Simulation summary

r²SCAN gives the (101) surface of CoGe2 (space group I4/mcm) (3.8 Å film) a work function of 4.78 eV.
HSE06 gives normal spinel magnesium orthostannate a computed least direct gap of 3.77 eV, a computed band gap with spin-orbit coupling of 3.76 eV and a computed least direct gap with spin-orbit coupling of 3.76 eV.
r²SCAN with HSE06 band edges predicts that a F dopant on an O site in SrAl₂GeO₆ (space group C2/c, #15) (frac. coords [0.18, 0.02, 0.08], Wyckoff symbol 8f) (remark: further charges may be stable) has a zero phonon line (hole capture at charge 0) of 4.29 eV, a relaxation energy (hole capture at charge 0) of 2.21 eV, a mean phonon energy (hole capture at charge 0) of 57 meV, a lower bound on the Huang Rhys factor (hole capture at charge 0) of 38.8, a classical barrier to nonradiative capture (hole capture at charge 0) of 0.49 eV and an emission peak if radiative (hole capture at charge 0) of 2.07 eV.
LDA predicts that Rb2MgCdAs2 (space group P-4m2) has a hole mass (harmonic mean over directions) of 0.432 m_e, a shear modulus (Hill average) of 14.48 GPa, a Young's modulus (Hill average) of 37.12 GPa, an elastic constant C11 of 71.30 GPa and an elastic constant C12 of 10.30 GPa.
PBEsol predicts that ordered PbGe₀.₈Sn₀.₂ (space group Imm2, #44) has a density of states within about 0.2 eV of the Fermi level of 0.201 states/eV per atom.
Boltzmann equation in r²SCAN+rVV10 gives TaOBr2 (space group Pmmn) (temperature: 300) a mean lattice thermal conductivity at 300 K by the Boltzmann equation in r2SCAN of 8.20 W/(m K), a lattice thermal conductivity in its worst direction at 300 K by the Boltzmann equation in r2SCAN of 0.63 W/(m K), a mean width of the phonons, as a share of their frequency, in r2SCAN with dispersion forces at 300 K of 1.7 % and a share of the lattice thermal conductivity that is tunnelling between modes at 300 K by the Boltzmann equation in r2SCAN of 3.00 %.
r²SCAN predicts that the Ca-Pd-In compound Ca₂Pd₂In (space group Cmmm, #65) has a width of hyperbolic range of 0.00 eV and a mean interband ε2 from 800 to 2500 nm of 16.
r²SCAN+rVV10 predicts that Ba3CuAg (space group C2/m) has an elastic constant (C11) of 22.9 GPa, an elastic constant (C12) of 8.7 GPa, an elastic constant (C13) of 9.4 GPa, an elastic constant (C22) of 30.9 GPa, an elastic constant (C23) of 7.0 GPa and an elastic constant (C33) of 26.7 GPa.
r²SCAN predicts that Zr₄Nb₂C₃P₃ (space group C2/c, #15) has a field gradient Vzz (Nb) of 1.76 ×10²¹ V/m², a field gradient's asymmetry (Nb) of 0.67, a quadrupole coupling size (Nb) of 13.6 MHz and a highest NQR line (Nb) of 2.18 MHz.
r²SCAN+rVV10 gives Ba4SrLa3Te8 (space group R-3m) a plasma frequency of 3.16 eV, a rms Fermi velocity of 6.09 ×10⁵ m/s, a resistivity times mean free path of 30.7 ×10⁻¹⁶ Ω m², a lowest plasma frequency of 3.15 eV, a highest plasma frequency of 3.16 eV and a resistivity times mean free path along best axis of 30.7 ×10⁻¹⁶ Ω m².
r²SCAN gives the barium nickel silicide BaNi₅Si₂ (space group Immm, #71) a states at the Fermi level of 0.58 per eV per atom.
r²SCAN gives Ba₄Eu₄Zn₃PtO₁₅ (space group P6₃mc, #186) a sizes of spin moments (with spin-orbit coupling, Eu) of 5.99 μB and a net spin moment (with spin-orbit coupling) of 23.96 μB per formula unit.
r²SCAN gives the calcium zirconium oxide Ca₂ZrO₄ (space group Pbam, #55) (temperature: 600 K) a frequency below which heat is carried (50%) of 93 cm-1 and a frequency below which heat is carried (90%) of 278 cm-1.
r²SCAN+rVV10 shifted to the HSE06 gap gives the lithium thallium rhenium bromide Li₂TlReBr₈ (space group P1̄, #2) a computed onset above band gap of 0.09 eV, an onset of direct absorption at 10 per μm of 1.25 eV and an efficiency of an ideal solar cell 0.5 μm thick by direct absorption of 16.0 %.
r²SCAN gives the Ho-Pt-In compound HoPt₂In (space group P6₃/mmc, #194) (remark: without LO-TO splitting) a top optical phonon of 179 cm-1.
r²SCAN gives the calcium platinum germanide Ca₂Pt₃Ge₂ (space group C2/m, #12) a quadrupole coupling size (Ge) of 13.4 MHz and a highest NQR line (Ge) of 2.15 MHz.
r²SCAN gives the magnesium tantalum oxide Mg₂Ta₂O₅ (space group R3̄, #148) a density of 8.11 g/cm³, an energy above competing phases of 52 meV/atom, a cohesive energy of 6.50 eV/atom and a states at Fermi level of 0.03 per eV per atom.
r²SCAN with HSE06 band edges gives an Y dopant on a Th site in ThNF (thorium nitride fluoride) (space group R3̄m, #166) (in the growth regime where the defect forms most readily) a formation energy with Fermi level at valence band top (charge 0) of 2.02 eV and a formation energy with Fermi level at valence band top (charge -1) of 2.06 eV.
HISS gives K2NiF4-type strontium orthotitanate (structure from r2SCAN relaxation) a computed band gap of 4.26 eV. When it is measured, the band gap is 3.46 eV (K2MgF4-type layered perovskite, powder, diffuse reflectance spectroscopy).
r²SCAN gives the lanthanum tungsten oxide La₂WO₆ (space group P2₁2₁2₁, #19) a vibrational free energy (50 K) of 60 meV/atom, a vibrational free energy (100 K) of 58 meV/atom, a vibrational free energy (200 K) of 46 meV/atom, a vibrational free energy (298 K) of 27 meV/atom, a vibrational free energy (600 K) of -70 meV/atom and a vibrational free energy (1000 K) of -255 meV/atom.
r²SCAN predicts that the Ag-In-Sn compound AgInSn₃ (space group C2/m, #12) has a colour CIELAB (L*) of 91, a colour CIELAB (a*) of 0.00, a colour CIELAB (b*) of -1 and a colour CIELAB (C*) of 1.
r²SCAN+rVV10 and r²SCAN predicts that Zn(AsF6)2 (space group P-1) has an electron Frohlich coupling of 3.58, an electron polaron binding of 193 meV, an electron polaron mass of 1.7 m_e and a mean longitudinal polar phonon of 51 meV.
r²SCAN+rVV10 gives K₄AsH (space group C2/c, #15) a hole mass (along b) of 2.0 m_e, a hole mass (at 6° from the normal to the ab plane) of 4.4 m_e and a hole mass (at 6° from a) of 8.4 m_e.
PET-OMat-S (machine-learned potential) gives Mn4SSe3 (space group Amm2) (remark: not the ground state) a volume of 25.2 Å³/atom.
r²SCAN+U+rVV10 predicts that the potassium silver molybdenum chloride KAgMoCl₆ (space group P3̄1c, #163) has an energy above hull of 62 meV/atom and a density of 3.02 g/cm³.
r²SCAN+rVV10 predicts that Y2GeSe4 (space group Fd-3m) has a highest phonon frequency of 232 cm-1, a highest longitudinal phonon frequency at gamma of 232 cm-1, a mean phonon frequency of 130 cm-1, a Debye temperature of the mean phonon frequency of 249 K, a widest phonon gap of 0 cm-1 and a zero point energy of 24.1 meV/atom.
r²SCAN with spin–orbit coupling predicts that the manganese rhodium germanide Mn₂RhGe (space group F4̄3m, #216) has an orbital moments (spins along a, Rh) of -0.008 μB.
r²SCAN+rVV10 gives HfTe₄Cl₆ (space group P1̄, #2) a computed least direct gap of 1.08 eV and a computed band gap with spin-orbit coupling of 1.12 eV.
r²SCAN+rVV10 gives amorphous Si46H35N19 at 1.956 g/cm³ (remark: a learned potential made the glass; this method failed its lab check; its conductivities tend to be low) a Allen-Feldman thermal conductivity (600 K) of 0.591 W/(m K).
r²SCAN gives the La-Fe-Al compound LaFeAl₉ (space group P6₃/mmc, #194) an electrons per atom (filled shells, La 5d) of 2.1, a band centre from the Fermi level (filled shells, La 5d) of -2.85 eV, an electrons per atom (filled shells, La 4f) of 0.2, a band centre from the Fermi level (filled shells, La 4f) of -1.18 eV, an electrons per atom (filled shells, Fe 3d) of 7.3 and a band centre from the Fermi level (filled shells, Fe 3d) of -1.72 eV.
r²SCAN with spin–orbit coupling predicts that the Rb-K-In-Pb compound Rb₂K₃InPb₈ (space group R3̄m, #166) has a r2SCAN gap with the coupling of 0.34 eV.
r²SCAN+SOC gives Ca₂Au₂AsP (space group Cm, #8) a density of states within about 0.4 eV of the Fermi level of 0.215 states/eV per atom and an energy of mixing from CaAuAs and CaAuP in the P-6m2 structure of -0.605 meV/atom.